{"compound": "ordered TiPtGe0.5Si0.5", "space_group": "R3m, No. 160", "method": "revTPSS", "cell volume per atom [Å3/atom]": 17.0}
{"compound": "SrAuSi3", "space_group": "I4mm, No. 107", "method": "r²SCAN", "cell volume per atom [Å3/atom]": 19.4}
{"compound": "Tl4PbSe3", "space_group": "I4/mcm, No. 140", "method": "r2SCAN+rVV10", "cell volume per atom [Å3/atom]": 28.2}
{"compound": "Mn2GeBr6", "space_group": "C2/m", "method": "r2SCAN+rVV10", "cell volume per atom [Å3/atom]": 27.5}
{"compound": "Sn2SbSe4", "space_group": "Fdd2, No. 43", "method": "GGA-PBEsol", "cell volume per atom [Å3/atom]": 27.8}
{"compound": "CuHfF2", "space_group": "I-4, No. 82", "method": "r²SCAN", "cell volume per atom [Å3/atom]": 12.9}
{"compound": "TiNb2O5", "space_group": "R-3", "method": "r2SCAN+U", "cell volume per atom [Å3/atom]": 12.5}
{"compound": "MgHf3N", "space_group": "Pm-3m, No. 221", "method": "LDA", "cell volume per atom [Å3/atom]": 16.9}
{"compound": "Heusler Ni2VSn", "method": "OFR2", "cell volume per atom [Å3/atom]": 13.4, "measured": "volume = 13.74 Å³/atom (diffraction)"}
{"compound": "AgV4GaC2", "space_group": "P-6m2", "method": "r²SCAN", "cell volume per atom [Å3/atom]": 12.1}
{"compound": "Ba2AuP", "space_group": "Fm-3m", "method": "GGA-PBEsol", "cell volume per atom [Å3/atom]": 28.9}
{"compound": "ZnSeO3", "space_group": "Pbca, No. 61", "method": "r²SCAN", "cell volume per atom [Å3/atom]": 13.5, "measured": "volume = 13.40 Å³/atom (diffraction)"}
{"compound": "NbW3Rh4Ni8", "space_group": "I4/mmm, No. 139", "method": "HSE", "cell volume per atom [Å3/atom]": 12.5}
{"compound": "Zr2CoNi", "space_group": "P2_1/m, No. 11", "system": "+0.5% biaxial strain parallel to (001)", "method": "GGA-PBEsol", "cell volume per atom [Å3/atom]": 15.9}
{"compound": "Cr2FeCoAl8", "space_group": "I4/mmm, No. 139", "method": "AM05", "remark": "not the ground state", "cell volume per atom [Å3/atom]": 13.1}
{"compound": "BaAs2O6", "space_group": "P6_3/mcm, No. 193", "method": "r²SCAN", "cell volume per atom [Å3/atom]": 13.5}